Calculated properties

a-Ge24As20Te56; r2SCAN+rVV10 (remark: a learned potential made the glass); phonon entropy Sph (T = 300 K) 5.46 k_B per atom; zero-point energy 22.0 meV atom⁻¹
Ni2EuSi2N (I4/mmm); DFT-r2SCAN; energy above the convex hull 6 meV atom⁻¹; cohesive energy per atom 5.16 eV atom⁻¹; N(EF) 0.36 per eV per atom; bare Sommerfeld coefficient 5.16 mJ/(mol K²); crystal density 6.70 g/cm3
Sc4RuPd2In (R-3m); DFT-r2SCAN; energy above the convex hull 63 meV atom⁻¹; cohesive energy per atom 4.86 eV atom⁻¹; N(EF) 0.60 per eV per atom; bare Sommerfeld coefficient 11.28 mJ/(mol K²); crystal density 6.80 g/cm3
WPuN3 (Ama2); DFT-r2SCAN; energy above the convex hull 0.0 meV atom⁻¹; cohesive energy per atom 6.19 eV atom⁻¹; N(EF) 0.09 per eV per atom; bare Sommerfeld coefficient 1.00 mJ/(mol K²); crystal density 10.25 g/cm3; ΔEf with SOC -1.054 eV atom⁻¹
amorphous Mo72Ti16Ta12 alloy; DFT-r2SCAN (remark: a learned potential made the glass; some cells are partly ordered); phonon entropy Sph (T = 300 K) 4.09 k_B per atom; zero-point energy 30.6 meV atom⁻¹
C15 yttrium dialuminide (YAl2); DFT-r2SCAN; energy above the convex hull 0.0 meV atom⁻¹; cohesive energy per atom 4.35 eV atom⁻¹; N(EF) 0.60 per eV per atom; bare Sommerfeld coefficient 4.23 mJ/(mol K²); crystal density 3.92 g/cm3; vs expt.: Sommerfeld coefficient 5.46 mJ/(mol K²) (from the low-temperature heat capacity, on a polycrystal), density 3.933 g/cm³ (X-ray density)
PtPd6Hf (P4/mmm); DFT-r2SCAN; energy above the convex hull 61 meV atom⁻¹; cohesive energy per atom 5.05 eV atom⁻¹; N(EF) 0.81 per eV per atom; bare Sommerfeld coefficient 15.28 mJ/(mol K²); crystal density 13.62 g/cm3; ΔEf with SOC -0.470 eV atom⁻¹
Ca2Hf3S8 (C2/m); DFT-r2SCAN; constant-volume heat capacity (Cv, 50 K) 77 J/(mol K); constant-volume heat capacity (Cv, 100 K) 174 J/(mol K); constant-volume heat capacity (Cv, 200 K) 266 J/(mol K); constant-volume heat capacity (Cv, 298 K) 296 J/(mol K); constant-volume heat capacity (Cv, 600 K) 317 J/(mol K); constant-volume heat capacity (Cv, 1000 K) 321 J/(mol K)
GaRhCaBa (R3m); r2SCAN+rVV10; energy above the convex hull 81 meV atom⁻¹; cohesive energy per atom 3.80 eV atom⁻¹; N(EF) 0.68 per eV per atom; bare Sommerfeld coefficient 6.44 mJ/(mol K²); crystal density 4.54 g/cm3
W5Ta4Co (P4/mmm); PBEsol+DMFT; electronic specific heat coefficient Cel/T 40.38 mJ/(mol K²)
ordered AlAs0.25P0.75 (P3m1); DFT-PBEsol; S at 298.15 K 46.24 J/(mol K)
Heusler InCu2La; DFT-r2SCAN; energy above the convex hull 67 meV atom⁻¹; cohesive energy per atom 3.82 eV atom⁻¹; N(EF) 0.35 per eV per atom; bare Sommerfeld coefficient 3.32 mJ/(mol K²); crystal density 7.86 g/cm3
AcNaPo2 (R-3m); r2SCAN+rVV10; constant-volume heat capacity (Cv, 50 K) 64.8 J/(mol K); constant-volume heat capacity (Cv, 100 K) 88.4 J/(mol K); constant-volume heat capacity (Cv, 200 K) 96.8 J/(mol K); constant-volume heat capacity (Cv, 298 K) 98.4 J/(mol K); constant-volume heat capacity (Cv, 600 K) 99.6 J/(mol K); constant-volume heat capacity (Cv, 1000 K) 99.6 J/(mol K)
Pt3Pd12Mn (P4/mmm); DFT-r2SCAN; energy above the convex hull 21 meV atom⁻¹; cohesive energy per atom 4.45 eV atom⁻¹; N(EF) 1.33 per eV per atom; bare Sommerfeld coefficient 50.2 mJ/(mol K²); crystal density 13.29 g/cm3; ΔEf with SOC -0.113 eV atom⁻¹
2H-silicon (Si); DFT-r2SCAN; mean linear expansion coefficient α at 300 K 2.571 ×10⁻⁶ K⁻¹; heat-capacity-weighted average of the mode Grüneisen parameters at 300 K 0.461; Cp at 300 K 19.78 J/(mol K); S at 298.15 K 18.74 J/(mol K); vs expt.: Si (Fd-3m): Grüneisen parameter 0.46 (thermal Grüneisen parameter), heat capacity 19.9 J/(mol K) (300 K); Si (cubic, Fd-3m): standard entropy 4.5 cal/(mol K); Si (diamond, Fd-3m): linear thermal expansion coefficient 2.56 10⁻⁶/K
ErSeO3Cl (Pnma); DFT-r2SCAN; 50 K vibrational entropy 18.6 J/(mol K); 100 K vibrational entropy 54.0 J/(mol K); 200 K vibrational entropy 114.0 J/(mol K); 298 K vibrational entropy 159.0 J/(mol K); 600 K vibrational entropy 250.8 J/(mol K); 1000 K vibrational entropy 323.4 J/(mol K)
Sn2La3Ca (Ibam); DFT-r2SCAN; energy above the convex hull 18 meV atom⁻¹; cohesive energy per atom 4.13 eV atom⁻¹; N(EF) 0.38 per eV per atom; bare Sommerfeld coefficient 5.40 mJ/(mol K²); crystal density 5.65 g/cm3; ΔEf with SOC -0.738 eV atom⁻¹
Zr2UCa3N6 (C2/m); DFT-r2SCAN; energy above the convex hull 0.0 meV atom⁻¹; cohesive energy per atom 6.03 eV atom⁻¹; N(EF) 0.26 per eV per atom; bare Sommerfeld coefficient 7.3 mJ/(mol K²); crystal density 6.29 g/cm3; ΔEf with SOC -1.724 eV atom⁻¹
VNbS4 (C2/m); PBEsol+DMFT; electronic specific heat coefficient Cel/T 24.030 mJ/(mol K²)
Zr2Na5F13 (C2/m); DFT-r2SCAN; constant-volume heat capacity (Cv, 50 K) 86 J/(mol K); constant-volume heat capacity (Cv, 100 K) 220 J/(mol K); constant-volume heat capacity (Cv, 200 K) 370 J/(mol K); constant-volume heat capacity (Cv, 298 K) 430 J/(mol K); constant-volume heat capacity (Cv, 600 K) 480 J/(mol K); constant-volume heat capacity (Cv, 1000 K) 492 J/(mol K)
AlGa2Au2 (P63/mmc); DFT-r2SCAN; energy above the convex hull 23 meV atom⁻¹; cohesive energy per atom 3.50 eV atom⁻¹; N(EF) 0.25 per eV per atom; bare Sommerfeld coefficient 3.00 mJ/(mol K²); crystal density 10.04 g/cm3; ΔEf with SOC -0.310 eV atom⁻¹
InSiP (R3m); PET-OMAD-S (machine-learned potential); frequency of the lowest Γ-point optical mode (negative values denote imaginary frequencies) 46.47 cm⁻¹; mean linear expansion coefficient α at 300 K 4.539 ×10⁻⁶ K⁻¹; basal-plane linear expansion coefficient α⊥ at 300 K 1.047 ×10⁻⁶ K⁻¹; linear thermal expansion coefficient parallel to the c axis at 300 K 11.52 ×10⁻⁶ K⁻¹; heat-capacity-weighted average of the mode Grüneisen parameters at 300 K 0.614; Cp at 300 K 65.79 J/(mol K)
NiCo4 (Immm), +2.4% equibiaxial strain in (100); PBEsol+DMFT; electronic specific heat coefficient Cel/T 93.15 mJ/(mol K²)
Ni5Co4 (I4/m); DFT-r2SCAN; energy above the convex hull 76 meV atom⁻¹; cohesive energy per atom 4.63 eV atom⁻¹; N(EF) 0.94 per eV per atom; bare Sommerfeld coefficient 19.98 mJ/(mol K²); crystal density 9.12 g/cm3
Ru2Fe6Ir (Immm); PBEsol+DMFT; electronic specific heat coefficient Cel/T 72.099 mJ/(mol K²)
GaPt6Nb (P4/mmm); r2SCAN, harmonic, at constant volume; harmonic heat capacity CV at 298 K (r2SCAN) 193.6 J/(mol K)
Ru2ScKO6 (Imm2); PBEsol+DMFT; electronic specific heat coefficient Cel/T 70.48 mJ/(mol K²)
GaPd4Sc (C2/m); DFT-r2SCAN; energy above the convex hull 78 meV atom⁻¹; cohesive energy per atom 4.61 eV atom⁻¹; N(EF) 0.34 per eV per atom; bare Sommerfeld coefficient 4.74 mJ/(mol K²); crystal density 9.65 g/cm3
Mn2MgNAs (Cmcm); PBEsol+DMFT; electronic specific heat coefficient Cel/T 28.985 mJ/(mol K²)
Zn4Au5Ag (P4/mmm); DFT-r2SCAN; energy above the convex hull 8 meV atom⁻¹; cohesive energy per atom 2.78 eV atom⁻¹; N(EF) 0.24 per eV per atom; bare Sommerfeld coefficient 5.6 mJ/(mol K²); crystal density 14.08 g/cm3; ΔEf with SOC -0.201 eV atom⁻¹
RhMg2Si (P63/mmc); PBEsol+DMFT; electronic specific heat coefficient Cel/T 2.080 mJ/(mol K²)
ThSr4N4 (C2/m); DFT-r2SCAN; energy above the convex hull 54 meV atom⁻¹; cohesive energy per atom 4.59 eV atom⁻¹; N(EF) 0.03 per eV per atom; bare Sommerfeld coefficient 0.63 mJ/(mol K²); crystal density 5.51 g/cm3; ΔEf with SOC -1.008 eV atom⁻¹